Calculated properties

Formula; Symmetry; System; Theory; Remark; Result; experimental value
MgMoN2; P63/mmc; Li on Mg's site; DD-RSH-CAM; -; "(0/−) acceptor level above the valence band 0.03 eV; (0/−) acceptor level below the conduction band 1.24 eV"; -
TlF; -; sheet; GGA-PBEsol; -; ionization energy 5.77 eV; -
La₂Rh₃PdAs₄; P4̄m2; -; r²SCAN; -; "average La Bader charge 1.61 e; average Rh Bader charge -0.50 e; average Pd Bader charge -0.36 e; average As Bader charge -0.34 e"; -
gallium mononitride; -; Ca–F complex (CaGa–FN); r²SCAN; -; "ΔE relative to the closest pair (lowest found, q = +1, d = 3.23 Å) 0.99 eV; ΔE relative to the closest pair (lowest found, q = +1, d = 3.73 Å) 1.17 eV; ΔE relative to the closest pair (lowest found, q = +1, d = 3.74 Å) 1.20 eV; ΔE relative to the closest pair (lowest found, q = +1, d = 4.54 Å) 1.21 eV"; -
MgCd₃O₄; P4̄3m; O self-interstitial (Oᵢ); r2SCAN with HSE06 band edges; -; "ZPL position for hole capture by a center of charge 0 0.92 eV; Franck–Condon relaxation energy on hole trapping by the 0 charge state 0.40 eV; classical activation barrier to radiationless hole capture at a centre of charge 0 0.16 eV; PL band maximum ħω_max for radiative capture of a VBM hole in charge state 0 0.51 eV"; -
GeSiN₂S; C2; -; r2SCAN+rVV10; -; ΔHf -0.69 eV atom⁻¹; -
HfTa2B4; Immm; -; r²SCAN; -; mean imaginary dielectric constant ε₂ due to interband transitions at wavelengths of 800 to 2500 nm 36; -
Ti₂Nb₂₁S₄₃; R3; -; r2SCAN+rVV10; -; "volumetric mass density 4.41 g/cm3; energy above the convex hull of competing phases 27 meV atom⁻¹; cohesive energy (E_coh) 5.58 eV atom⁻¹; density of states at the Fermi level 0.42 per eV per atom"; -
Rb₂NpI₄Br₂; C2/m; -; HSE; -; calculated energy band gap 2.21 eV; -
SmPtCd(112̄0) surface; P6̄2m; -; r²SCAN; -; specific surface energy 1.15 J m-2; -
Fm3̄m HfO₂(110) with an Ia3̄ Sc₂O₃(110) overlayer; -; -; r2SCAN+rVV10; -; "separation work 3.30 J m-2; shortest nearest-neighbor distance across the interface 2.04 Å; dipole-induced potential shift at the interface -0.37 eV"; -
C₁₃H₁₁ClF₃NO₂; P1̄; -; r2SCAN+rVV10; -; "distance to the convex hull 291 meV atom⁻¹; cohesive energy (E_coh) 4.92 eV atom⁻¹; volumetric mass density 1.67 g/cm3"; -
SrZnO2; Pnma; -; r²SCAN; -; "volumetric mass density 5.59 g/cm3; energy above the convex hull of competing phases -13 meV atom⁻¹; cohesive energy (E_coh) 4.56 eV atom⁻¹"; -
Nb₃Sb; Pm3̄n; -; r²SCAN; -; phonon energy at 50% accumulation of the 77 K electrical resistivity 20 meV; -
ZnP4; P41212; -; r2SCAN + spin-orbit coupling; The undoped crystal's own electrons and holes change the coefficient by 10 μV/K or more up to 10¹⁸ per cm³ at 900 K, and the second set's often at heavier doping and lower temperature too. Those values hang on the gap, and on giving electrons and holes the same relaxation time. r2SCAN usually makes a gap too narrow. HSE06 gives these bands a gap of 1.55 eV; "intrinsic σ/τ along the a axis at 600 K 0.00034 ×10¹⁸ per Ω m s; intrinsic σ/τ along the a axis at 900 K 0.023 ×10¹⁸ per Ω m s; ratio of c-axis electrical conductivity to relaxation time at 600 K without doping 0.00025 ×10¹⁸ per Ω m s; ratio of c-axis electrical conductivity to relaxation time at 900 K without doping 0.015 ×10¹⁸ per Ω m s"; -
Hf₂GeAs; P4/mmm; -; r²SCAN; -; (ρλ)_max (worst transport axis) 14.9 ×10⁻¹⁶ Ω m²; -
palladium ditelluride; P3̄m1; -; r2SCAN+D3(BJ); -; "electronic DOS in a window of about ±0.4 eV centered on the Fermi energy 0.470 states/eV per atom; GH 28.55 GPa; polycrystalline Young's modulus (Hill) 74.43 GPa; elastic stiffness c11 127.7 GPa; elastic stiffness c12 49.86 GPa; elastic stiffness c13 41.15 GPa"; -
CsSb(PO₄)₂; P3̄; -; r²SCAN; -; volume per atom 15.7 Å³/atom; volume 15.50 Å³/atom (293 K, diffraction)
In₇AlP₈; Amm2; -; r²SCAN; -; volume per atom 25.0 Å³/atom; -
Ba₂Bi₂Si₄O₁₃; C2/c; at 300 K; r²SCAN; -; "lattice thermal conductivity along the a axis 1.4 W/m·K; lattice thermal conductivity κl in the b direction 1.6 W/m·K; κL along c 1.9 W/m·K"; -
ludwigite-type Ni₂GaO₂(BO₃); -; -; r2SCAN+U; -; "zz component of the Ga electric-field-gradient tensor in its principal axis system 5.70 ×10²¹ V/m²; Ga-site field-gradient asymmetry parameter 0.81; modulus of the gallium nuclear quadrupole coupling e²Qq/h 23.6 MHz; Ga NQR frequency ν_NQR (highest line) 13.0 MHz; zz component of the B electric-field-gradient tensor in its principal axis system 2.69 ×10²¹ V/m²; B-site field-gradient asymmetry parameter 0.08"; -
Ba₂Pt₃CuSn₄; P4̄m2; -; r²SCAN; -; "number of electrons in occupied 5s states per Sn atom 1.6; occupied Sn 5s band center relative to the Fermi level -7.48 eV; number of electrons in occupied 5p states per Sn atom 3.0; occupied Sn 5p band center relative to the Fermi level -2.92 eV"; -
CdIn₂GeN₄; I4̄2m; -; r²SCAN; -; ΔHf -0.09 eV atom⁻¹; -
LaY₅As₆; C2/m; -; r2SCAN+rVV10; -; "second-order elastic constant C11 150 GPa; second-order elastic constant C12 39.9 GPa; second-order elastic constant C13 52.9 GPa; second-order elastic constant C22 151 GPa; second-order elastic constant C23 53.2 GPa; second-order elastic constant C33 137 GPa"; -
antiperovskite Sc₃TlC; -; -; r²SCAN; -; "Bader volume averaged over Sc sites 11.7 Å³; Bader volume averaged over Tl sites 40.4 Å³; Bader volume averaged over C sites 18.0 Å³"; -
PbLa₂Bi₉O₂Se₇; Cm; -; r²SCAN; -; net magnetization 0.00 μ_B/atom; -
YMg₃Sb₅Se₆S₆; Cm; -; r2SCANh; -; net magnetization 0.00 μ_B/atom; -
EuAt₂; P3̄m1; -; r2SCAN+rVV10; -; "bandgap pressure coefficient αP -180 meV/GPa; calculated band-gap deformation potential dE_g/d ln V 2.35 eV; calculated dE_g^dir/d ln V 2.30 eV; log-log slope of magnetic moment versus volume -0.01; bulk modulus (K) 13.0 GPa"; -
Na₃LiRu₂O₆; C2/m; -; r²SCAN; -; "distance to the convex hull 0.0 meV atom⁻¹; cohesive energy (E_coh) 4.46 eV atom⁻¹; volumetric mass density 4.88 g/cm3"; -
Y3Zn2Al3; Cmcm; -; r²SCAN; metallic, and in good metals electrons carry most of the heat; "Pugh's ductility index (B/G) 1.40; longitudinal wave velocity 5.61 km/s; S-wave velocity VS 3.40 km/s; mean sound velocity vm 3.76 km/s; Debye temperature θD 402 K; theoretical minimum κL 0.89 W/m·K"; -
AlB2-type yttrium diboride(101̄1) surface; -; 11.4 Å film; GGA-PBEsol; -; specific surface energy 1.94 J m-2; -
film of Rh(001) on La-ended X1 oxyorthosilicate-type La₂SiO₅(010); -; -; r2SCAN+rVV10 with HSE06 band edges; -; ΦBn 2.91 eV; -